Simulation summary

Br1 Cl2 Cs1 Sn1 [P4/mbm]; HSEsol; theoretical band gap 1.03 eV [measured: Br1 Cl2 Cs1 Sn1 (alloy, Pm-3m): band gap = 2.42 eV (diffuse reflectance)]
GaSb–AlSb alloy (40% AlSb) doped with Zn to 10^19.33 cm⁻³, grown at 700 °C, anion share 0.6 and a hydrogen partial pressure of 10^−3 bar, with a post-growth anneal at 350 °C; VASP (PBEsol with hybrid band edges); acceptor level 0.0198 eV; log10 of the solubility per cm³ 20.14
Ag1 Co3 [I4/mmm], (100) face, 7.4 Å film; PW91 (remark: doubtful: it includes the strain energy of another functional's geometry); surface energy 1.85 J/m²
B1 Fe4 [P4/mbm], j: 0.4, double counting: fixed, kelvin: 600; PBEsol+DMFT at 600 K with J = 0.4 eV and a fixed double counting; magnetic ions' share of the states at the poorer edge of the gap by DMFT, taken as 0 if there is no gap or a wide band sets it 0.0 %
Pt3 Si4 Ti1 [Pm], Ge_Si center (site 2 of 4), 1 in 16; r2SCAN+SOC; density of states within about 0.4 eV of the Fermi level 0.444 states/eV per atom
layered cesium antimony iodide; HSE; theoretical least direct gap 1.86 eV
Ca2 N3 V1 [P-1]; r2SCAN+rVV10; net magnetic moment 0.00 μB per atom
cubic perovskite cesium magnesium fluoride; r²SCAN; theoretical least direct gap 7.99 eV
Ba2PtAuAs2 [P-6m2], neutral Au vacancy, 24-atom cell; GGA-PBEsol; mean outward shift of the defect site's first shell of neighbours -0.031 Å; largest shift of a host atom 0.051 Å
K1 Nb1 Se2 [P6_3/mmc]; HSE; formation energy -1.14 eV per atom
As1 Nb3 P5 Ta3 [Cm]; GGA-PBEsol; volume 15.8 Å³ per atom
Co1 Li1 Nb1 S4 [P3m1]; r²SCAN (remark: the magnetic order is undecided); net magnetic moment 0.07 μB per atom
Co1 F4 Tl1 [P4/nmm]; r2SCAN+U; largest atomic moment 3.08 μB; magnetisation 0.00 T; lead of parallel spins over the best other order -136 meV per magnetic atom
tantalum monohydride (TaH) [Cmc2_1], element: H; PET-OMat, harmonic (on a structure that the potential relaxed and DFT didn't); lowest optical phonon at Γ (negative if imaginary) by a learned potential 87 cm⁻¹; highest phonon at Γ without the LO shift by a learned potential 1381 cm⁻¹; lowest phonon among the waves that double the cell (negative if imaginary) by a learned potential 52 cm⁻¹; most imaginary phonon (negative, or 0 if there is none) by a learned potential 0 cm⁻¹; top of the phonon spectrum by a learned potential 1404 cm⁻¹; mean phonon frequency by a learned potential 709 cm⁻¹
B4 La1 Ni4 [P4_2/n]; r²SCAN; density 7.05 g/cm³; energy above competing phases 80 meV/atom; cohesive energy 5.66 eV/atom; states at Fermi level 0.33 per eV per atom
Li1 Ni2 O4 V1 [P-1]; r2SCAN+U; density 5.50 g/cm³; energy above competing phases 46 meV/atom